{"formula": "KFeCl3", "sg": "Pnma", "xc": "r²SCAN+U", "cell volume per atom [Å3/atom]": 24, "experiment": "volume = 23.71 Å³/atom (diffraction)"}
{"formula": "LaInH₆", "sg": "R-3m, #166", "xc": "r2SCAN", "cell volume per atom [Å3/atom]": 11}
{"formula": "FeIr4Mg3", "sg": "P4/mmm", "xc": "r2SCAN", "cell volume per atom [Å3/atom]": 14}
{"formula": "Cu₅Sn", "sg": "C2/m, #12", "xc": "PET-OMAD-S (machine-learned potential)", "cell volume per atom [Å3/atom]": 13}
{"formula": "AgNbO₃ (silver niobium oxide)", "sg": "R-3, #148", "xc": "r2SCAN", "cell volume per atom [Å3/atom]": 14, "experiment": "AgNbO3 (Pbcm): volume = 12.15 Å³/atom (292 K, diffraction)"}
{"formula": "CsLaTiS₄", "sg": "P2₁2₁2₁, #19", "xc": "r²SCAN+rVV10", "cell volume per atom [Å3/atom]": 30}
{"formula": "V₄N₃", "sg": "I4/mmm, #139", "xc": "r2SCAN", "cell volume per atom [Å3/atom]": 9}
{"formula": "gamma-InSe", "sg": "R3m", "case": "-3% uniaxial strain along [1-100]", "xc": "LDA", "cell volume per atom [Å3/atom]": 28}
{"formula": "Na₃Np₂SbTe₆", "sg": "C2/m, #12", "xc": "r²SCAN+rVV10", "cell volume per atom [Å3/atom]": 32}
{"formula": "LaRuSi₂", "sg": "P2₁/m, #11", "xc": "r2SCAN", "cell volume per atom [Å3/atom]": 19}
{"formula": "LiAlSiTe4", "sg": "Pm", "xc": "r2SCAN", "cell volume per atom [Å3/atom]": 31}
{"formula": "Mg4NiCu", "sg": "I422", "xc": "PET-OMat-S (machine-learned potential)", "cell volume per atom [Å3/atom]": 17}